First-principles data

Calculations on orthorhombic CoMg2Sc3 (space group #65) with DFT-r2SCAN (remark: metallic, and in good metals electrons carry most of the heat) yield a Pugh's ratio B/G of 1.96, a longitudinal elastic wave velocity (vl) of 5.26 km s⁻¹, a S-wave velocity VS of 2.90 km s⁻¹, an average sound velocity of 3.23 km s⁻¹, a ΘD of 344 K and a minimum lattice thermal conductivity of 0.79 W/mK. With DFT-r2SCAN, we obtain for rhombohedral WCrO3 (space group #167) a volume per atom of 11.3 Å³/atom. Calculations on a vacancy on the Sn sublattice (VSn) in cubic antiperovskite SnSr3O with DFT-HSE06 (remark: further charges may be stable) yield a (2+/+) level relative to the valence band maximum of 0.16 eV, a (2+/+) level's depth below the conduction band minimum of 0.00 eV, a (+/0) level relative to the valence band maximum of 0.16 eV and a (+/0) level's depth below the conduction band minimum of 0.00 eV. Calculations on Rb3OCl (space group Pnma) with r2SCAN+rVV10 yield a Bader partial charge averaged over Rb sites of 0.78 e, a Bader partial charge averaged over O sites of -1.49 e and a Bader partial charge averaged over Cl sites of -0.86 e. Calculations on AgBi2RhO6 (space group R3) with r2SCAN+SOC (remark: The undoped crystal's own electrons and holes change the coefficient by 10 μV/K or more up to 10¹⁹ per cm³ at 300 K, up to 10²⁰ at 600 K and up to 10²¹ at 900 K, and the second set's often at heavier doping and lower temperature too. Those values, of which some even have their sign reversed, hang on the gap, and on giving electrons and holes the same relaxation time. r2SCAN usually makes a gap too narrow. HSE06 gives these bands a gap of 0.86 eV) yield an intrinsic a-axis conductivity normalised by the relaxation time τ at room temperature of 0.073 ×10¹⁸ per Ω m s, an intrinsic a-axis conductivity normalised by the relaxation time τ at 600 K of 1.8 ×10¹⁸ per Ω m s, an intrinsic a-axis conductivity normalised by the relaxation time τ at 900 K of 6.2 ×10¹⁸ per Ω m s, a c-axis electrical conductivity per relaxation time σ/τ of the undoped material at room temperature of 0.047 ×10¹⁸ per Ω m s, a c-axis electrical conductivity per relaxation time σ/τ of the undoped material at 600 K of 1.2 ×10¹⁸ per Ω m s and a c-axis electrical conductivity per relaxation time σ/τ of the undoped material at 900 K of 4.1 ×10¹⁸ per Ω m s. With r2SCAN+U+rVV10, we obtain for trigonal Ni2GeMoRe2O14 (space group #163) a formation energy from the elements of -1.67 eV/atom. With DFT-r2SCAN, we obtain for tetragonal Zn2Ni9Fe (space group #123) a volume per atom of 10.9 Å³/atom. Calculations on orthorhombic GaNb (space group #63) with DFT-r2SCAN yield a size of the Ga NMR quadrupolar coupling CQ of 2.76 MHz and a highest-frequency Ga NQR line of 1.44 MHz. Calculations on AgGaGeSe4 (space group I-4) (at 600 K) with r2SCAN+rVV10 yield a lattice contribution to the thermal conductivity of 0.98 W/mK, a lattice thermal conductivity without isotope scattering of 0.98 W/mK, a lattice thermal conductivity at a crystallite size of 100 nm of 0.74 W/mK, a phonon thermal diffusivity of 0.61 mm²/s, a volumetric heat capacity at constant volume of 1.61 MJ/(m³ K) and a heat-capacity-weighted anharmonic linewidth-to-frequency ratio in percent of 5.0. Calculations on the (100) surface of Nb3Si2 (space group P4/mbm) (ending in half a plane of Nb over Si) with DFT-r2SCAN yield a workfunction of 3.85 eV. With r2SCAN+rVV10 shifted to the HSE06 gap, we obtain for monoclinic PuCuBr6 (space group #12) a theoretical onset energy in excess of the band gap Eg of 0.32 eV, a direct-transition absorption onset at α = 10 × 10⁴ cm⁻¹ of 2.19 eV, a direct contribution to the absorption coefficient at 589 nm of 1.2 per μm and a η_max of an ideal 0.5 μm thick solar cell (direct transitions only) of 19.1 %. With DFT-r2SCAN, we obtain for cubic ZnYF6 (space group #225) a Curie point temperature of 169 K, a magnetic transition temperature from mean-field theory (MFT) of 223 K, a ΘCW of 223 K and a magnon bandwidth W of 237 meV. Calculations on amorphous Si0.52La0.25Mg0.23Ox with r2SCAN+rVV10 (remark: a learned potential made the glass) yield a mean Born effective charge of lanthanum of 3.93 e, a mean Born effective charge of magnesium of 2.05 e, a mean Born effective charge of oxygen of -1.88 e and a mean Born effective charge of silicon of 3.14 e. With r2SCAN+SOC, we obtain for Ba(OH)Br·4H2O (space group P-1) a VB spin splitting of 0.00 meV, an α (VB spin splitting) of 0.00 eV Å, a conduction-band spin splitting of 0.00 meV and a spin-splitting parameter α of the conduction band of 0.00 eV Å. With rev-vdW-DF2, we obtain for orthorhombic tin(II) sulfide (SnS) (space group #36) a volume per atom of 24.7 Å³/atom. When SnS (Pnma) is measured, the volume is 24.54 Å³/atom (diffraction). Calculations on tetragonal AuNaCs (space group #139) with DFT-r2SCAN yield a daylight transmittance of a 10 nm film of 81 %, a hyperbolic bandwidth of 0.14 eV and a ⟨ε2^inter⟩ (800–2500 nm) of 18. With DFT-r2SCAN, we obtain for the (10-11) facet of rhombohedral Pd2Mo (space group #166) (11.9 Å thick layer) a surface energy σ of 1.83 J/m2. Calculations on trigonal B5Al3P5As3 (space group #156) with DFT-HSE06 yield a theoretical lowest direct bandgap of 0.877 eV. With r2SCAN+rVV10, we obtain for monoclinic GaY4Te2Se (space group #10) a 4d-projected local density of states at the Fermi level per eV per yttrium atom of 0.54, a 4s-projected local density of states at the Fermi level per eV per gallium atom of 0.003, a 4p-projected local density of states at the Fermi level per eV per gallium atom of 0.32, a 5s-projected local density of states at the Fermi level per eV per tellurium atom of 0.003, a 5p-projected local density of states at the Fermi level per eV per tellurium atom of 0.085 and a 4p-projected local density of states at the Fermi level per eV per selenium atom of 0.043. Calculations on TiIn2Ge (space group P21) with DFT-r2SCAN yield a formation energy from the elements of -0.30 eV/atom. With DFT-r2SCAN, we obtain for monoclinic GaPtSr2N (space group #11) an imaginary part of the interband dielectric function at 0.5 eV of 52, an imaginary part of the interband dielectric function at 0.75 eV of 27, an imaginary part of the interband dielectric function at 1 eV of 12, an imaginary part of the interband dielectric function at 1.25 eV of 6.7, an imaginary part of the interband dielectric function at 1.5 eV of 3.6 and an imaginary part of the interband dielectric function at 2 eV of 1.8. Calculations on orthorhombic InMg3N3 (space group #46) with DFT-r2SCAN yield a magnetic moment per atom of 0.00 μB per atom. Calculations on tetragonal Al2Cu4Y (space group #139) (-1.2% isotropic strain within the (001) plane) with GAM yield a volume per atom of 15.1 Å³/atom. Calculations on cubic GaNi2O4 (space group #227) with r2SCAN+U yield a mean on-site force constant Φii of Ni of 279 N/m, a mean on-site force constant Φii of Ga of 281 N/m and a mean on-site force constant Φii of O of 183 N/m. Calculations on tetragonal MgCaBa2 (space group #99) with DFT-r2SCAN yield a colour parameter L* of 80, a CIE 1976 a* coordinate of 1, a CIELAB b* of 8 and a chroma (C*ab) of 8. Calculations on monoclinic Sn2PtLa8 (space group #12) with DFT-r2SCAN yield a number of electrons in occupied 5s states per Sn atom of 1.3, a band center ε_5s − EF of occupied Sn states of -7.19 eV, a number of electrons in occupied 5p states per Sn atom of 2.8 and a band center ε_5p − EF of occupied Sn states of -1.96 eV. Calculations on trigonal Sn2Ca (space group #164) (+4.5% axial strain along [11-20] at fixed cross-section) with DFT-HSE06 (remark: doubtful) yield a strain energy of 13.56 meV per atom. With DFT-HSE06, we obtain for triclinic C4H12Cu3N20 (space group #2) a theoretical direct gap Eg^dir of 2.54 eV. Calculations on CaRu(PO4)2 (space group C2/m) with DFT-r2SCAN yield a Bader partial charge averaged over Ca sites of 1.70 e, a Bader partial charge averaged over Ru sites of 2.01 e, a Bader partial charge averaged over P sites of 3.87 e and a Bader partial charge averaged over O sites of -1.43 e. Calculations on orthorhombic FeAsP (space group #31) with DFT-r2SCAN yield a Vzz(P) of -8.49 ×10²¹ V/m² and a η of the EFG at P of 0.35. Calculations on tetragonal Rb2GeClBr5 (space group #107) (+0.8% isotropic strain within the (001) plane) with DFT-HSE06 yield a CBM effective mass of 0.45 mₑ. With DFT-r2SCAN, we obtain for Fe and Sr on each other's sites in SrFe2As2 (space group I4/mmm) (charge: 0) (remark: ends as another defect, in which an exchanged atom lies far from the site that it was given) an E_f (close antisite pair) of 4.41 eV.